First-principles data

According to r²SCAN+U, Cu2MgO8V2 (space group P-1, No. 2) has a computed least direct gap of 2.09 eV. According to HSE06, BaPH (space group R3m) has a computed least direct gap of 1.97 eV and a computed band gap with spin-orbit coupling of 1.47 eV. As measured, AgBiSe2 (P-3m1) has a band gap of 0.6 eV (at an unstated temperature). At the HSE06 level, rhombohedral AgBiSe2 (space group R-3m) shows a computed least direct gap of 1.37 eV and a computed band gap with spin-orbit coupling of 0.36 eV. In the lab, ZrV2O7 (Pa-3) shows an optical gap of 2.05 eV (ceramic, 298 K, UV-vis absorption). According to HSE06, cubic zirconium vanadate (space group Pa-3, No. 205) has a computed least direct gap of 4.08 eV and a computed band gap with spin-orbit coupling of 4.05 eV. As measured, AsLiSe2 (Cc) has a band gap of 1.06 eV (powder). At the HSE06 level, AsLiSe2 (space group Cc, No. 9) shows a computed least direct gap of 1.24 eV. At the HSE06+D3 level, As2BrGa2H (space group P3m1, No. 156) shows a computed least direct gap of 1.97 eV, a computed band gap with spin-orbit coupling of 1.84 eV, a density of 4.72 g/cm³ and an energy above competing phases of 36 meV/atom. At the HSE06+D3 level, ZrSnO3 (space group R-3) shows a computed least direct gap of 3.70 eV, a density of 5.16 g/cm³ and an energy above competing phases of 187 meV/atom. At the HSE06 level, Ag2Br6CeCs (space group R3, No. 146) shows a computed least direct gap of 3.28 eV. According to HSE06, Ag2CuSbSe4 (space group I-42m, No. 121) has a computed least direct gap of 0.32 eV, a computed band gap with spin-orbit coupling of 0.23 eV, a density of 5.69 g/cm³ and an energy above competing phases of 24 meV/atom. According to HSE06, MgV2O4 (space group P1) has a computed least direct gap of 2.73 eV. According to r2SCAN, BiO6Ti2Tl (space group R3m, No. 160) has a computed least direct gap of 1.58 eV. According to r²SCAN+rVV10, Br8Cs2Ge3 (space group C2/m, No. 12) has a computed least direct gap of 2.95 eV. According to HSE06, C9H14O5 (space group P21) has a computed least direct gap of 5.89 eV and a computed band gap with spin-orbit coupling of 5.86 eV. At the r2SCAN level, F10Fr4Pb3 (space group I4/mmm, No. 139) shows a computed least direct gap of 3.45 eV, a computed band gap with spin-orbit coupling of 2.47 eV and a computed least direct gap with spin-orbit coupling of 2.47 eV. At the HSE06 level, B2CdO6Yb2 (space group C2/m, No. 12) shows a computed least direct gap of 1.27 eV, a computed band gap with spin-orbit coupling of 0.73 eV and a computed least direct gap with spin-orbit coupling of 0.73 eV. According to HSE06, Ba4Ir2O10Ti (space group Cmc2_1, No. 36) has a computed least direct gap of 1.65 eV, a computed band gap with spin-orbit coupling of 1.67 eV and a computed least direct gap with spin-orbit coupling of 1.69 eV. At the HSE06 level, C4H5IN4O2 (space group P-1, No. 2) shows a computed least direct gap of 3.51 eV, a computed band gap with spin-orbit coupling of 3.24 eV and a computed least direct gap with spin-orbit coupling of 3.38 eV. According to HSE06, NdP3O9 (neodymium metaphosphate) (space group C222_1, No. 20) (remark: 4f levels left out) has a computed least direct gap of 7.50 eV and a computed band gap with spin-orbit coupling of 7.49 eV. At the HSE06 level, O8STi3 (space group P1, No. 1) shows a computed least direct gap of 3.67 eV and a computed band gap with spin-orbit coupling of 3.55 eV. According to HSE06, Li2BaSiO4 (space group P63cm) has a computed least direct gap of 6.31 eV, a density of 4.02 g/cm³ and an energy above competing phases of -11 meV/atom. At the HSE06 level, Ac2Mn3O9 (space group I23) shows a computed least direct gap of 3.30 eV. Measurements on BaCuS3Sc (Cmcm) find a band gap of 2.06 eV (powder, diffuse reflection spectroscopy) and an optical gap of 2.06 eV (at an unstated temperature, by diffuse reflectance, on a powder). According to HSE06, BaCuS3Sc (space group Cmcm, No. 63) has a computed least direct gap of 1.99 eV and a computed band gap with spin-orbit coupling of 1.76 eV. At the HSE06 level, YbHf7O6N6 (space group Pa-3) shows a computed least direct gap of 0.94 eV. At the HSE06 level, orthorhombic CoLa2O4 shows a computed least direct gap of 3.07 eV.